| Formula | Symmetry | Method | Result | observed |
|---|---|---|---|---|
| Cs3SrPu2O9 | Cm | DFT (r2SCAN) | hole mass (along b) 12 m_e | - |
| Ac3Al2CrO9 | P-3m1 | r2SCAN+U | hole mass (in the ab plane) 4.0 m_e; hole mass (along c) 3.7 m_e | - |
| CuPO3 | Pbcm | r2SCAN+rVV10 | hole mass (along c) 2.2 m_e; hole mass (along b) 3.3 m_e; hole mass (along a) 14 m_e | - |
| CsMoO2(NO3)3 | C2 | DFT (r2SCAN) | hole mass (along b) 27 m_e | - |
| CaBiO3 | C2/c | DFT (r2SCAN) | hole mass (along b) 1.8 m_e; hole mass (at 15° from the normal to the bc plane) 2.7 m_e; hole mass (at 15° from c) 3.9 m_e | - |
| GdIrI6 | C2 | r2SCAN+rVV10 | hole mass (at 7° from [101]) 0.87 m_e; hole mass (at 7° from [10−1]) 1.9 m_e; hole mass (along b) 10 m_e | - |
| C30H36S4 | P-1 | r2SCAN+rVV10 | hole mass (at 19° from the normal to the bc plane) 0.94 m_e; hole mass (at 12° from b) 1.7 m_e; hole mass (normal to the ab plane) 31 m_e | - |
| LiPbYS3 | C2/m | DFT (r2SCAN) | hole mass (along b) 0.23 m_e; hole mass (at 25° from c) 0.51 m_e; hole mass (at 11° from [101]) 0.95 m_e | - |
| La2SbS5Br | Pnma | DFT (r2SCAN) | hole mass (along b) 0.64 m_e; hole mass (along a) 7.7 m_e; hole mass (along c) 9.9 m_e | - |
| Zn(NH3)2Se4 | P2_1 | r2SCAN+rVV10 | hole mass (at 4° from [101]) 0.90 m_e; hole mass (along b) 2.7 m_e; hole mass (at 10° from [10−1]) 3.0 m_e | - |
| Na2CaMgF6 | P2_1/c | DFT (r2SCAN) | hole mass (normal to the ab plane) 4.9 m_e; hole mass (along a) 28 m_e; hole mass (along b) 29 m_e | - |
| MoS2 | P63/mmc | r2SCAN+rVV10 | hole mass (in the ab plane) 1.2 m_e; hole mass (along c) 0.73 m_e | hole mass = 0.8 m_e (2H, in the basal plane, 20 K, ARPES) |
| La3Ta2O2N5 | I4/mmm | DFT (r2SCAN) | hole mass (in the ab plane) 0.66 m_e | - |
| Rb2LaBiSe4 | P2/m | r2SCAN+rVV10 | hole mass (along a) 0.40 m_e; hole mass (along b) 3.0 m_e; hole mass (normal to the ab plane) 9.0 m_e | - |
| YInGa2Br6 | R3 | r2SCAN+rVV10 | hole mass (in the ab plane) 0.87 m_e; hole mass (along c) 8.0 m_e | - |
| CsK2ZrCl8 | P2/m | r2SCAN+rVV10 | hole mass (along a) 0.058 m_e | - |